epsilon-FeSi in P213, under 16 GPa pressure / GW (G₀W₀@PBE) (remark: doubtful) / calculated Eg^dir 0.175 eV; vs measured: FeSi (cubic FeSi (B20), P213) at ambient pressure: smallest direct gap 0.07 eV (single crystal, 7 K, spectroscopic ellipsometry)
CuI, doped with 10^20.7 cm⁻³ Li and 10^19.5 cm⁻³ Ag, grown at 350 °C with anion share 0.35 / VASP (PBEsol with hybrid band edges) / log10 of the p-type carrier density in 1/cm³ 18.52 / acceptor level measured from the valence-band edge 0.150 eV / log10 of the compensating charge density in cm⁻³ 18.53 / log10 of the solubility limit in cm⁻³ 21.43 / solute supersaturation Δμ -0.0908 eV
K2PtAs2 in Cmmm / r²SCAN+rVV10 / cell volume per atom 27 Å³ per atom
LaPdPb in P-62m / DFT (r2SCAN) / ΔEf -0.9 eV atom⁻¹
PbW3O9 in Amm2 / DFT (r2SCAN) / cell volume per atom 14 Å³ per atom
MoP in P-6m2 / DFT (r2SCAN) / resistivity ρ at 300 K 11 μΩ cm
TiV3Al2C2 in P3m1 / DFT (r2SCAN) / ρ 4.71 g cm⁻³ / formation energy ΔEcp relative to the most competing phases 5 meV per atom / cohesion energy 5.77 eV atom⁻¹ / N(EF) 0.52 per eV per atom
LiMgBO3 in C2/c / DFT (r2SCAN) / conduction-band density of states effective mass 0.53 m_e / lightest principal electron mass 0.43 m_e / electron effective mass in the heaviest direction 0.60 m_e / energy of the next band above the CBM at the same k-point, relative to the CBM 1.96 eV / valence-band DOS effective mass 5.46 m_e / effective hole mass mh* along the direction of smallest mass 1.59 m_e
BaCuSF in P4/nmm / PET-OMAD-S (machine-learned potential) / elastic constant C44 37.13 GPa / polycrystalline Poisson's ratio ν (Hill average) 0.292 / longitudinal wave velocity of the polycrystalline aggregate 4.296 km s⁻¹ / S-wave velocity of the polycrystalline material 2.330 km s⁻¹ / Debye temperature from elastic wave velocities 293.4 K
ScCrS3 in P6322 / HSE06+D3 / calculated Eg (direct) 1.99 eV / ρ 3.48 g cm⁻³
KGa2H2Te in Cm / DFT (r2SCAN) / net spin moment 0.0 μ_B/atom
Ni4PtGeSi2 in Pmm2, superlattice period 1 + 1 / DFT (PBE) (remark: doubtful: the average over energy may be far from the value at the Fermi level itself, and can even change the other way) / DOS within ~0.4 eV of EF 0.602 states/eV per atom
ScPb3S4 in Pm-3m / DFT (PBEsol) / Debye temperature from elastic wave velocities 231.9 K
NbCoB in Pnma / DFT (r2SCAN) (remark: the magnetic order is undecided) / net spin moment 0.1 μ_B/atom
LuIn3 in Pm-3m / DFT (PBEsol) / ΔEf -0.4 eV atom⁻¹
LiOH in P4/nmm / r²SCAN+D4 / cell volume per atom 9 Å³ per atom; vs measured: volume 9.08 Å³/atom (diffraction)